First-principles data

formula  space group  method  result  measured
Ga2MgSiN4  I-42m  DFT-r2SCAN  vibrational entropy at 50 K 3.2 J/(mol K); vibrational entropy at 100 K 18.4 J/(mol K); vibrational entropy at 200 K 62.4 J/(mol K); vibrational entropy at 298 K 106.4 J/(mol K); vibrational entropy at 600 K 215.2 J/(mol K); vibrational entropy at 1000 K 309.6 J/(mol K)  -
Ti3NiPt2  Cmmm  DFT-r2SCAN  E_above_hull 47 meV/atom; atomization energy per atom 5.79 eV/atom; density of states at the Fermi level 0.67 per eV per atom; unenhanced Sommerfeld coefficient γ 9.54 mJ/(mol K²); mass density 11.17 g/cm³; formation energy with SOC -0.773 eV/atom  -
Ni3Co  Imm2  PBEsol+DMFT  coefficient of the T-linear term in the electronic heat capacity 90.68 mJ/(mol K²)  -
La12Si5Bi  Immm  DFT-r2SCAN  E_above_hull 29 meV/atom; atomization energy per atom 4.67 eV/atom; density of states at the Fermi level 0.68 per eV per atom; unenhanced Sommerfeld coefficient γ 29.0 mJ/(mol K²); mass density 6.06 g/cm³; formation energy with SOC -0.627 eV/atom  -
Al2BP3  I-4m2  DFT-r2SCAN  lowest Γ-point phonon frequency excluding acoustic modes (imaginary reported as negative) 134.7 cm⁻¹; isotropically averaged linear thermal expansion coefficient (TEC) at 300 K 3.869 ppm/K; Gruneisen gamma at 300 K 0.665; heat capacity at constant pressure (300 K) 115.98 J/(mol K); standard entropy at 298.15 K 104.70 J/(mol K)  -
CrSbTe  P213  DFT-r2SCAN  vibrational entropy at 50 K 12.9 J/(mol K); vibrational entropy at 100 K 39.9 J/(mol K); vibrational entropy at 200 K 82.2 J/(mol K); vibrational entropy at 298 K 110.1 J/(mol K); vibrational entropy at 600 K 161.1 J/(mol K); vibrational entropy at 1000 K 198.9 J/(mol K)  -
Y6Pt13Al4  Im-3m  DFT-r2SCAN  V(300 K) 18.72 Å³ per atom; density ρ at T = 300 K 12.26 g/cm³; bulk modulus without zero-point or thermal effects 157 GPa; incompressibility at 0 K 155 GPa; incompressibility at 300 K 151 GPa; heat capacity Cp at 300 K 557 J/(mol K)  volume = 18.30 Å³/atom (293 K, diffraction)
GaIn4Ag8  Pmm2  DFT-r2SCAN  E_above_hull 77 meV/atom; atomization energy per atom 2.70 eV/atom; density of states at the Fermi level 0.32 per eV per atom; unenhanced Sommerfeld coefficient γ 9.8 mJ/(mol K²); mass density 9.04 g/cm³  -
InAgPtPd  Pmmm  DFT-r2SCAN  E_above_hull 12 meV/atom; atomization energy per atom 4.16 eV/atom; density of states at the Fermi level 0.21 per eV per atom; unenhanced Sommerfeld coefficient γ 1.96 mJ/(mol K²); mass density 13.09 g/cm³; formation energy with SOC -0.381 eV/atom  -
Ti6CoIr5  Cmmm  DFT-r2SCAN  E_above_hull 29 meV/atom; atomization energy per atom 6.56 eV/atom; density of states at the Fermi level 0.77 per eV per atom; unenhanced Sommerfeld coefficient γ 21.8 mJ/(mol K²); mass density 12.34 g/cm³; formation energy with SOC -0.849 eV/atom  -
Ti3Hf  P63/mmc  PBEsol+DMFT at 600 K with a fixed double counting  magnetic-ion contribution to the states at the poorer edge of the DMFT gap (0 if there is no gap or a wide band sets it) 0.00 %; electronic heat capacity coefficient by DMFT 11.636 mJ/(mol K²)  -
Ag2Co2Ba4CN  I4/mmm  PBEsol+DMFT  coefficient of the T-linear term in the electronic heat capacity 67.72 mJ/(mol K²)  -